| compound | symmetry | system | method | remark | result | expt. |
|---|---|---|---|---|---|---|
| As1 Cu1 Pd3 | P2_1/m, monoclinic | - | r2SCAN | - | ρλ product along the least favorable axis 23.4 ×10⁻¹⁶ Ω m² | - |
| K2GeF6 | P-3m1 | Al on Ge's site | r²SCAN with HSE06 band edges | further charges may be stable | number of singly occupied orbitals in the 0 charge state 1; number of singly occupied orbitals in the -1 charge state 0.00 | - |
| Al1 Hf6 Mo1 | I4/mmm, tetragonal | - | r2SCAN | - | mean atomic volume 20.4 Å3/atom | - |
| Li4 Sc1 Se8 Tm3 | R-3m, rhombohedral | - | r2SCAN | - | density of states effective mass for electrons 0.88 m₀; effective density of states in the conduction band at room temperature 2.1e+19 per cm³; E_CB2 − E_CB1 0.02 eV; hole mass 0.78 m₀; mdh* 2.6 m₀; effective DOS Nv (T = 300 K) 1.1e+20 per cm³ | - |
| SrAg2Au | Cmcm | - | r2SCAN | - | average Bader charge of Sr 1.42 e; average Bader charge of Ag -0.31 e; average Bader charge of Au -0.79 e | - |
| film of LaSe(100) on InGaAs2(100) [zincblende (110)] | - | - | r²SCAN+rVV10 | - | shortest interfacial contact distance 2.98 Å; interface dipole (ID) -2.21 eV | - |
| HoNiC2 | Amm2 | - | r2SCAN | - | plasma energy 3.28 eV; vF,rms 4.40 ×10⁵ m/s; ρ0 × λ 21.0 ×10⁻¹⁶ Ω m²; lowest plasma frequency ωp 1.94 eV; largest principal plasma frequency 4.69 eV; ρλ product along the best axis 10.1 ×10⁻¹⁶ Ω m² | - |
| Sc4RhCu2In | R-3m | - | r2SCAN | - | In 5s electron count per atom (filled states) 1.3; occupied In 5s band centre relative to EF -6.13 eV; In 5p electron count per atom (filled states) 2.9; occupied In 5p band centre relative to EF -2.37 eV | - |
| MgCd3(SeO3)4 | P-1 | - | r2SCAN | - | theoretical band gap 4.32 eV | - |
| Al1 O4 W1 | C2/m, monoclinic | biaxial ε∥ = -0.5%, (010) plane | HSE06 | without LO-TO splitting | maximum zone-center phonon frequency (no LO-TO splitting) 920 cm^-1 | - |
| alpha-vanadia | Pmmn, orthorhombic | substitutional S on the O site (S_O), Wyckoff site 4e at 0.25, 0.1, 0.49, growth conditions giving the lowest defect formation energy | r²SCAN+rVV10 with HSE06 band edges | further charges may be stable | defect formation energy ΔHD,q (q = +4, EF = EV) -4.90 eV; defect formation energy ΔHD,q (q = +3, EF = EV) -2.16 eV; defect formation energy ΔHD,q (q = +1, EF = EV) 2.57 eV; defect formation energy ΔHD,q (q = 0, EF = EV) 4.28 eV | - |
| Be1 Ge1 In1 N3 | Cc, monoclinic | - | HSE06 | - | theoretical band gap 3.05 eV | - |
| Mn4 Sc1 Ti1 | F-43m, cubic | biaxial ε∥ = -3%, (111) plane | PBEsol | - | lowest q = 0 optical phonon frequency ν_opt (minus sign if imaginary) 172.8 cm^-1 | - |
| Al1 Bi1 In1 Sb1 | Pmm2, orthorhombic | biaxial ε∥ = -1.6%, (010) plane | r2SCAN | without LO-TO splitting | maximum zone-center phonon frequency (no LO-TO splitting) 303 cm^-1 | - |
| ordered BeTe0.75Se0.25 | P-4m2, tetragonal | - | r2SCAN | - | effective mass of electrons 0.40 m₀ | - |
| L12 Ag3In | - | substitutional Nb on the Ag site (Nb_Ag), 1-in-24 replacement | r2SCAN | - | a 4.189 Å; average bond length at the dopant site (12 nearest neighbors) 2.969 Å; change in cell volume per atom 0.256 % | - |
| Li2 Pu1 Sc1 Te4 | P2/m, monoclinic | - | r²SCAN+rVV10 | - | zz component of the Sc electric-field-gradient tensor in its principal axis system -0.45 ×10²¹ V/m²; electric field gradient asymmetry η at the scandium nucleus 0.03; abs(CQ) for Sc 2.38 MHz; highest zero-field quadrupole resonance frequency of the Sc nuclei 0.510 MHz | - |
| film of TiN(100) on PbTe(100) | - | - | r²SCAN+rVV10 | - | shortest interfacial contact distance 3.21 Å | - |
| Bi1 Br6 Hg1 K1 | P312, trigonal | - | r²SCAN+rVV10 | - | zz component of the K electric-field-gradient tensor in its principal axis system -0.114 ×10²¹ V/m²; electric field gradient asymmetry η at the potassium nucleus 0.00; abs(CQ) for K 0.166 MHz; highest zero-field quadrupole resonance frequency of the K nuclei 0.083 MHz; zz component of the Bi electric-field-gradient tensor in its principal axis system 0.39 ×10²¹ V/m²; electric field gradient asymmetry η at the bismuth nucleus 0.00 | - |
| C30H34P2S2 | P1, triclinic | - | r²SCAN+rVV10 | - | average Bader charge of C -0.15 e; average Bader charge of H 0.04 e; average Bader charge of P 2.53 e; average Bader charge of S -1.03 e | - |
| Sr2CuO3 (distrontium copper trioxide) | Immm, orthorhombic | substitutional Sc on the Cu site (Sc_Cu), 1-in-5 replacement | r2SCAN | doubtful: the average over energy may be far from the value at the Fermi level itself, and can even change the other way | average DOS within approximately ±0.4 eV of the Fermi level 0.185 states/eV per atom | - |
| La2 Na3 Nd1 Te6 | C2/m, monoclinic | - | r²SCAN+rVV10 | 4f levels left out | E above hull 0.0 meV/atom; density 5.16 g/cm³; E_form (SOC) -1.610 eV/atom | - |
| As1 Mg2 Ni3 | P6_3/mmc, hexagonal | - | PBEsol | - | C33 280.2 GPa; C44 62.29 GPa; Voigt-Reuss-Hill Poisson ratio ν_VRH 0.265; longitudinal sound velocity vl (polycrystalline) 6.084 km s⁻¹; transverse acoustic velocity vT in polycrystalline form 3.440 km s⁻¹; θD from elastic constants 481.1 K | - |
| Al1 Ga5 In2 P8 | P3m1, trigonal | neutral Ga-site vacancy (V_Ga) (site 4 of 5), 48 atoms per supercell | HSE06 | doubtful: the moment doesn't fit the electron count, so bands are partly filled on this k-mesh | theoretical largest eigenvalue gap in the neighborhood of the Fermi level 0.774 eV; theoretical ε(lowest unoccupied) − ε(highest occupied) 0.000 eV; total magnetic moment per cell 2 Bohr magnetons; largest single-site spin moment (m_max) 0.331 Bohr magnetons | - |
| Sr3LaBi3 | P213 | - | HSE06 | - | theoretical band gap 1.11 eV | - |
| Ge1 P3 Rb5 | Pnma, orthorhombic | - | r²SCAN+rVV10 | - | mean atomic volume 32.3 Å3/atom | volume = 33.04 Å³/atom (diffraction) |
| olivine-type Mg2SiSe4 | - | - | r2SCAN | - | Si 3p electron count per atom (filled states) 2.3; Se 4p electron count per atom (filled states) 4.9; normalized first moment of the occupied Se 4p projected density of states about the VBM -2.12 eV | - |
| Cr2 Ge1 K2 Se6 | C2/m, monoclinic | - | r²SCAN+rVV10 | - | separation of the two highest valence bands in the VBM spin channel 0.00 eV | - |
| Mg3 Mn1 Ni8 | R3m, rhombohedral | - | r2SCAN | the magnetic order is undecided | net spin moment 0.62 μB per atom | - |
| Ga3 Pd4 Sn1 Y2 | P-4m2, tetragonal | - | r2SCAN | - | interband contribution to ε2 at 0.5 eV 73; interband contribution to ε2 at 0.75 eV 50; interband contribution to ε2 at 1 eV 38; interband contribution to ε2 at 1.25 eV 27; interband contribution to ε2 at 1.5 eV 20; interband contribution to ε2 at 2 eV 12 | - |
| V(SO4)F | P-1 | - | r²SCAN+U shifted to the HSE06 gap | - | absorption threshold for vertical transitions at α = 1 μm⁻¹ 3.31 eV; theoretical optical absorption onset relative to Eg 0.33 eV; absorption threshold for vertical transitions at α = 10 μm⁻¹ 3.60 eV; linear absorption coefficient (direct transitions, 589 nm) 0.00 per μm; photovoltaic efficiency limit of a 0.5 μm film from direct optical transitions 2.2 % | - |
| Ag1 Cu4 Ir1 | P3m1, trigonal | - | r2SCAN | - | density 11.70 g/cm³; average nearest-neighbor distance 2.560 Å; a 2.651 Å; cell parameter along the c axis 12.92 Å; average of the 12 shortest interatomic distances from the Cu site 2.607 Å | - |